DFT-PBEsol predicts that Zn2Ru4HfGe [P4/mmm, #123] has an elastic constant C33 of 311.1 GPa, an elastic constant C44 of 122.9 GPa, a Poisson's ratio (Hill average) of 0.307, a longitudinal speed of sound in a polycrystal of 5.477 km/s, a transverse speed of sound in a polycrystal of 2.888 km/s and an elastic Debye temperature of 398.5 K.
rev-vdW-DF2 predicts that cubic scandium sesquioxide has an elastic constant C33 of 274 GPa, an elastic constant C44 of 87.6 GPa and an elastic constant C66 of 87.6 GPa.
DFT-PBEsol predicts that Al4NP2As [P-4m2, #115] has an elastic constant C33 of 117.6 GPa, an elastic constant C44 of 58.95 GPa, a Poisson's ratio (Hill average) of 0.285, a Vickers hardness (empirical estimate) of 7.381 GPa, a longitudinal speed of sound in a polycrystal of 7.344 km/s and a transverse speed of sound in a polycrystal of 4.025 km/s.
HISS predicts that ZnHfMg [P4/nmm, #129] has an elastic constant C33 of 91.88 GPa, an elastic constant C44 of 75.93 GPa, a Poisson's ratio (Hill average) of 0.201, a longitudinal speed of sound in a polycrystal of 4.274 km/s, a transverse speed of sound in a polycrystal of 2.614 km/s and an elastic Debye temperature of 319.0 K.
In the lab, ZrN (Fm-3m) shows a C44 of 138 GPa (rock salt). revTPSS predicts that rock-salt ZrN [Fm-3m] has an elastic constant C33 of 573 GPa, an elastic constant C44 of 117 GPa and an elastic constant C66 of 117 GPa.
DFT-PBEsol predicts that PdW4Si5 [P4/mmm, #123] has an elastic constant C33 of 323.1 GPa, an elastic constant C44 of 28.35 GPa, a Poisson's ratio (Hill average) of 0.407, a longitudinal speed of sound in a polycrystal of 4.948 km/s, a transverse speed of sound in a polycrystal of 1.960 km/s and an elastic Debye temperature of 275.1 K.
DFT (r2SCAN) predicts that SrSWO6 [P3, #143] has an elastic constant C33 of 47.33 GPa, an elastic constant C44 of 33.23 GPa, a Poisson's ratio (Hill average) of 0.335, a longitudinal speed of sound in a polycrystal of 3.857 km/s, a transverse speed of sound in a polycrystal of 1.920 km/s and an elastic Debye temperature of 263.7 K.
vdW-DF2 gives C15 Al2Ca an elastic constant C33 of 98.6 GPa, an elastic constant C44 of 33.7 GPa and an elastic constant C66 of 33.7 GPa.
Measurements on CsBr (Pm-3m) find a C44 of 7.5 GPa (CsCl type, single crystal, 298 K). B3LYP gives CsCl-type CsBr [Pm-3m] an elastic constant C33 of 26.0 GPa, an elastic constant C44 of 3.6 GPa and an elastic constant C66 of 3.6 GPa.
vdW-DF-cx gives CaFeSi2O6 [C2/c] an elastic constant C33 of 198 GPa, an elastic constant C44 of 56.3 GPa and an elastic constant C66 of 64.2 GPa.
In experiments on TiCo (Pm-3m), the C44 is 68 GPa (rectangular parallelepiped resonance). vdW-DF-cx gives B2 TiCo [Pm-3m] an elastic constant C33 of 250 GPa, an elastic constant C44 of 65.6 GPa and an elastic constant C66 of 65.6 GPa.